{"formula": "cubic PdAl2", "sg": "Fm-3m", "case": "under biaxial strain of +1.2% in the (001) plane", "xc": "MEAM (force field)", "energy relative to the unstrained structure [meV atom⁻¹]": 1.564, "⟨σ_∥⟩ (tension positive) [GPa]": 1.333}
{"formula": "α-PbO2-type GeO2", "case": "temperature: 300, grain: 20", "xc": "r2SCAN", "maximum directional lattice thermal conductivity at 300 K from the Boltzmann transport equation with r2SCAN [W m⁻¹ K⁻¹]": 31.29, "κ_L (avg., isotopically pure, 300 K, r2SCAN-BTE) [W m⁻¹ K⁻¹]": 30.05, "r2SCAN BTE 4ph share of heat-carrying phonon scattering at T = 300 K [%]": 1.8, "phonon MFP at 50% of cumulative κ_L at 300 K from the Boltzmann transport equation with r2SCAN [nm]": 77.3, "r2SCAN phonon thermal conductivity in the a direction at 300 K from Boltzmann transport theory [W m⁻¹ K⁻¹]": 30.31, "lattice contribution to the thermal conductivity along b at 300 K (Boltzmann transport, r2SCAN meta-GGA) [W m⁻¹ K⁻¹]": 25.15, "measured": "GeO2 (P42/mnm): thermal conductivity 52.9 W/(m K) (film, 1100 nm, along c, 300 K, time-domain thermoreflectance)"}
{"formula": "Ba2Ge2Te5", "sg": "Pna21", "case": "Br on Te's site, site 4a at 0.08 0.7 0.55", "xc": "r2SCAN+rVV10 with HSE06 band edges", "luminescence band width at 300 K for capture of a hole by the defect with charge 0 [eV]": 0.31}
{"formula": "cubic ZrCuAgAl", "sg": "F-43m", "xc": "r2SCAN", "real permittivity ε′ at 633 nm": -0.41, "imaginary part of the dielectric function at 633 nm": 16}
{"formula": "rhombohedral ordered CaSe0.5S0.5", "sg": "R-3m", "xc": "r2SCAN", "valence band edge slope dE_v/dT at 300 K with fixed lattice parameters [meV/K]": 0.23, "zero-point renormalization of the valence band maximum at fixed lattice parameters [meV]": 78, "valence band edge shift at 300 K (fixed lattice) [meV]": 120}
{"formula": "Cs4TlPb2BiO6", "sg": "R3m", "xc": "HSE06", "theoretical smallest valence-to-conduction band separation at the same k-point [eV]": 2.18, "theoretical band-gap energy (incl. SOC) [eV]": 1.69, "ρ_calc [g cm⁻³]": 6.16, "decomposition energy (negative if stable) [meV atom⁻¹]": 0}
{"formula": "monoclinic ReP2O7", "sg": "P21", "xc": "r2SCAN", "formation energy per atom [eV per atom]": -2.08}
{"formula": "orthorhombic Fr2Pd3Po4", "sg": "Fmmm", "xc": "r2SCAN+rVV10", "average QTAIM charge of Fr [e]": 0.75, "average QTAIM charge of Pd [e]": -0.29, "average QTAIM charge of Po [e]": -0.16}
{"formula": "monoclinic Hf2TiS6", "sg": "C2/m", "case": "sulfur vacancy defect (Vac_S), Wyckoff position 4i (0.37, 0, 0.98)", "xc": "r2SCAN+rVV10 with HSE06 band edges", "remark": "further charges may be stable", "no. of unpaired e⁻ (charge +2)": 0.00, "no. of unpaired e⁻ (charge +1)": 1}
{"formula": "γ-Ge3N4", "sg": "Fd-3m", "xc": "r2SCAN", "formation energy per atom [eV per atom]": -0.06, "measured": "Ge3N4 (phase not stated): formation enthalpy -15.1 kcal/mol (298 K)"}
{"formula": "monoclinic NiAu2Zn2", "sg": "C2/m", "xc": "r2SCAN", "electric field gradient V_zz at Ni [×10²¹ V/m²]": 3.11, "EFG asymmetry parameter η at the Ni site": 0.73, "size of the Ni NMR quadrupolar coupling C_Q [MHz]": 12.2, "highest zero-field quadrupole resonance frequency of the Ni nuclei [MHz]": 6.60, "electric field gradient V_zz at Zn [×10²¹ V/m²]": -1.85, "EFG asymmetry parameter η at the Zn site": 0.41}
{"formula": "tetragonal RuPdAl2", "sg": "P4/mmm", "xc": "r2SCAN", "PDOS(E_F) of ruthenium 4d orbitals per eV per atom of Ru": 0.20, "PDOS(E_F) of palladium 4d orbitals per eV per atom of Pd": 0.15, "PDOS(E_F) of aluminum 3p orbitals per eV per atom of Al": 0.15}
{"formula": "triclinic YAsS4", "sg": "P-1", "case": "two-dimensional structure, thickness of 2 layers", "xc": "HSE06+D3", "cleavage energy [J m-2]": 0.19}
{"formula": "triclinic Bi14O20(SeO4)", "sg": "P1", "xc": "r2SCAN", "theoretical SOC-corrected minimum direct gap [eV]": 2.83}
{"formula": "YF3", "sg": "Pnma", "case": "Br migration by the interstitial mechanism, orthorhombic, charge +1", "xc": "HSE06", "migration energy barrier along the [0 1 0] direction [eV]": 1.04}
{"formula": "Fe5B6", "sg": "Cmmm", "xc": "r2SCAN", "PDOS(E_F) of iron 3d orbitals per eV per atom of Fe": 0.87, "PDOS(E_F) of boron 2p orbitals per eV per atom of B": 0.11}